Simulation summary

SrIn<sub>2</sub>SnO<sub>6</sub> in #148, evaluated at temperature T = 300 K by r2SCAN → lattice contribution to the thermal conductivity parallel to a 11 W/(m·K), phonon thermal conductivity along b 11 W/(m·K), LTC along the c-axis 4.4 W/(m·K)
K<sub>2</sub>SrZn<sub>2</sub>Se<sub>3</sub>S in #2 by HSE06 → computed E<sub>gap</sub> 2.8 eV
La8IrZn2 in C2/m by r2SCAN → free-carrier plasma frequency 2.25 eV, √⟨v_F²⟩ 2.72 ×10⁵ m/s, ρ<sub>0λ</sub> product 28.4 ×10⁻¹⁶ Ω m², minimum plasma frequency 1.91 eV, ω<sub>p</sub>,max 2.60 eV, ρλ along the most favorable axis 21.6 ×10⁻¹⁶ Ω m²
FrNa<sub>2</sub>TaO<sub>4</sub> in #121 by HISS → computed smallest valence-to-conduction band gap at the same k-point 5.642 eV, G<sub>VRH</sub> 18.81 GPa, E<sub>VRH</sub> 48.97 GPa, elastic stiffness c11 79.65 GPa, elastic stiffness c12 34.06 GPa, elastic stiffness c13 24.64 GPa
Y<sub>3</sub>Cu<sub>2</sub>Zn<sub>7</sub> in #166 by r2SCAN → C11 135 GPa, C12 64.2 GPa, C13 58.7 GPa, C33 147 GPa, C44 46.9 GPa, C14 -0.5 GPa
Pd<sub>8</sub>BiAs<sub>2</sub> in #2 by r2SCAN → ρλ product along the least favorable axis 27.3 ×10⁻¹⁶ Ω m²
CaLa<sub>2</sub>Cu<sub>2</sub> in #127 by r2SCAN → free-carrier plasma frequency 2.94 eV, √⟨v_F²⟩ 3.02 ×10⁵ m/s, ρ<sub>0λ</sub> product 18.5 ×10⁻¹⁶ Ω m², minimum plasma frequency 2.82 eV, ω<sub>p</sub>,max 3.16 eV, ρλ along the most favorable axis 15.5 ×10⁻¹⁶ Ω m²
Na<sub>3</sub>Mn<sub>2</sub>P<sub>3</sub> in #74 by r2SCAN → magnetic moment 0.0 μ_B/atom
Ni<sub>12</sub>IrPt<sub>3</sub> in #123, 193Ir Mössbauer spectrum by r2SCAN → δ<sub>IS</sub> (Ir, rel. to Ir metal) 0.69 mm/s
stishovite (silica) in #136, -3% uniaxial strain parallel to [100] by LDA (VWN) → computed E<sub>gap</sub> 5.7 eV [lab value: unstrained SiO2 (P42/mnm): optical gap 8.75 eV (single crystal, 290 K, optical absorption threshold)]
PbP<sub>7</sub> in #14, mobile electrons by HSE06+SOC → max. power factor/τ (T = 300 K) 9.7 ×10¹⁰ W/(m K² s), max. power factor/τ (T = 600 K) 18 ×10¹⁰ W/(m K² s), max. power factor/τ (T = 900 K) 24 ×10¹⁰ W/(m K² s)
MgMoF<sub>6</sub> in #12 by rVV10 → maximum atom-resolved spin moment 1.253 μB
Pnma Sb2Se3(100) on I4/mmm Sr2TiO4(001) by r2SCAN+rVV10 with HSE06 band edges → valence-band edge of Sb<sub>2</sub>Se<sub>3</sub> above that of Sr<sub>2</sub>TiO<sub>4</sub> -0.0550 eV, conduction-band edge of Sb<sub>2</sub>Se<sub>3</sub> above that of Sr<sub>2</sub>TiO<sub>4</sub> -2.25 eV
HfTiCoNi in #216 by r2SCAN → electronic density of states at the Fermi level N(E<sub>F</sub>) 0.76 per eV per atom
La3Cu3Zn8 in Immm by r2SCAN → interband contribution to ε<sub>2</sub> at 0.5 eV 97, interband contribution to ε<sub>2</sub> at 0.75 eV 78, interband contribution to ε<sub>2</sub> at 1 eV 52, interband contribution to ε<sub>2</sub> at 1.25 eV 32, interband contribution to ε<sub>2</sub> at 1.5 eV 25, interband contribution to ε<sub>2</sub> at 2 eV 19
InAsSe<sub>3</sub> in #12 by r2SCAN+rVV10 → distance to the convex hull 102 meV atom⁻¹, E<sub>coh</sub> 3.07 eV/atom, ρ 4.83 g/cm3
HfCrCo<sub>4</sub> in #216 by r2SCAN → avg. Bader charge (Hf) 1.53 e, avg. Bader charge (Cr) 0.52 e, avg. Bader charge (Co) -0.51 e
LaRhF<sub>7</sub> in #14 by r2SCAN → volume 16 Å3/atom
Bi<sub>3</sub>CuW<sub>3</sub>TeO<sub>16</sub> in #1 by r2SCAN → volume 14 Å3/atom
KGdMgS<sub>3</sub> in #11 by r2SCAN+rVV10 → formation energy -1.9 eV/atom
MgSb<sub>3</sub> in #63 by r2SCAN+rVV10 → colour parameter L* 84, color coordinate a* 0.00, CIELAB b* 5, CIELAB chroma C* 5
NaLi<sub>3</sub>Pa<sub>4</sub>O<sub>12</sub> in #204 by r2SCAN shifted to the HSE06 gap+SOC → direct optical absorption onset E<sub>onset</sub> at 10 μm⁻¹ 5.68 eV, direct-transition absorption coefficient α(589 nm) 0.00 per μm, ideal solar cell efficiency for a 0.5 μm thick absorber with direct absorption only 0.0 %
Au<sub>3</sub>In<sub>4</sub> in #12 by r2SCAN → interband contribution to ε<sub>2</sub> at 0.5 eV 62, interband contribution to ε<sub>2</sub> at 0.75 eV 32, interband contribution to ε<sub>2</sub> at 1 eV 30, interband contribution to ε<sub>2</sub> at 1.25 eV 33, interband contribution to ε<sub>2</sub> at 1.5 eV 26, interband contribution to ε<sub>2</sub> at 2 eV 25
Ni3Pt2Ga2 in C2/m by r2SCAN → EFG V<sub>zz</sub> (Ga) -3.37 ×10²¹ V/m², asymmetry parameter of the electric field gradient at Ga 0.56, magnitude of the Ga quadrupole coupling constant 13.9 MHz, highest Ga NQR frequency 7.31 MHz